Calculated properties

When CaF2-type cobalt disilicide is calculated with first-order quasi-harmonic phonons in HSE06 (with r2SCAN's k-mesh correction), the quasi-harmonic atomic volume at 300 K (HSE06) is 12.51 Å3/atom and the degree of cancellation of the positive part of the thermal expansion by negative-γ phonon modes at 300 K with the HSE06 hybrid functional is 0.00 %. Measurements on it find a volume of 12.87 Å³/atom (diffraction).